Calculated properties

Formula	Symmetry	Case	Functional	Remark	Result	observed
Bi2Ca2Se5	P-3m1	-	HSE06 + spin-orbit coupling	-	intrinsic electron or hole concentration at 600 K 2.2e+16 cm^-3; intrinsic electron or hole concentration at 900 K 4.9e+17 cm^-3	-
Zn2SiTe4	I-42m	-	r2SCAN+rVV10	-	bulk modulus B_0 36 GPa	-
V2CuSe2S2	F-43m	-	r²SCAN	-	T_Curie 425 K; mean-field estimate of the ordering temperature 640 K; paramagnetic Curie–Weiss temperature 640 K; bandwidth of spin-wave excitations 290 meV	-
Ta2WMo2Si3	Ibam	-	r²SCAN	-	bulk modulus B_0 249 GPa	-
K2HgZn2Se4	C2/m	-	r2SCAN+rVV10	-	average electron effective mass 0.84 m₀	-
GaBaGe (10-14) surface	P6_3/mmc	-	r²SCAN	on (10−14), O next to Ba and Ga, H to Ge	r2SCAN energy of H2O fragments coadsorbed on neighboring sites -1.38 eV	-
MnRh5Cu2	I4/mmm	+0.8% biaxial strain in the (100) plane	PBEsol+DMFT	-	largest persistent d-electron local moment in the paramagnet 3.296 μB; largest unscreened (instantaneous) d-shell local moment 3.558 μB	-
AgCu10La	Pmmm	-	r²SCAN	-	unscreened intraband plasma energy 4.16 eV; minimum unscreened ħω_p over polarizations 3.49 eV; lowest volume plasmon energy E_p 8.08 eV; localised surface plasmon Q factor (−ε_1/ε_2) for 633 nm light 0.65; solar absorptance of an opaque sample 32 %; visible light transmittance of a 10 nm film 31 %	-
tetragonal BiOI	P4/nmm	-	r2SCAN+rVV10	-	calculated E_g^dir 2.18 eV	smallest direct gap = 1.94 eV (298 K, optical absorption)
monoclinic ZrO2	-	N dopant on an O site adjacent to a Ta dopant on a Zr site	HSE06	-	complex binding energy (energy released on pairing) for E_F at midgap 0.50 eV; complex binding energy (energy released on pairing) for E_F at the CBM 0.14 eV; complex binding energy (energy released on pairing) for neutral pair from neutral constituents 3.55 eV	-
SrLaPd2In4	Amm2	-	r²SCAN	-	electric field gradient (EFG) V_zz at strontium nuclei 4.65 ×10²¹ V/m²; (V_xx − V_yy)/V_zz at the Sr site 0.59; magnitude of C_Q(Sr) 34.3 MHz; highest pure quadrupole resonance frequency of strontium 5.55 MHz; electric field gradient (EFG) V_zz at lanthanum nuclei 9.97 ×10²¹ V/m²; (V_xx − V_yy)/V_zz at the La site 0.11	-
Cd4HgSe5	P3m1	-	r2SCAN+rVV10	-	calculated E_g^dir 0.46 eV; calculated band gap with SOC 0.36 eV	-
SiO2	Cc	-0.8% biaxial strain in the (010) plane	r²SCAN	-	unit-cell parameter a 5.013 Å; cell parameter along the b axis 8.604 Å; unit cell dimension c 8.215 Å; mass per unit volume 2.254 g/cm3; average distance from each atom to its closest neighbor 1.607 Å; distance from silicon to the closest atom in its first coordination shell 1.603 Å	SiO2 (Cc): a = 18.49, b = 4.991 Å (single crystal, single-crystal X-ray diffraction, on the paper's own axes); unstrained SiO2 (α-tridymite, Cc): density = 2.269 g/cm³ (calculated from cell)
YTa3N6	P21/m	(201) surface	r²SCAN	-	work function 5.42 eV	-
defect chalcopyrite In2ZnSe4	-	-	HSE06	-	calculated E_g^dir 1.95 eV; calculated band gap with SOC 1.80 eV; calculated minimum vertical band gap in the presence of SOC 1.80 eV	smallest direct gap = 1.82 eV (thiogallate, 300 K, optical), band gap = 1.82 eV (defect chalcopyrite, 298 K)
delta-Y2S3	P2_1/m	-	r2SCAN shifted to the HSE06 gap	-	long-wavelength refractive index 2.42; optical dielectric constant 5.87; optical constant n at 589 nm 2.56; long-wavelength birefringence 0.026; birefringence Δn at 589 nm 0.040; E_onset (direct absorption, α = 1/μm) 3.10 eV	refractive index = 2.61 (at 589 nm)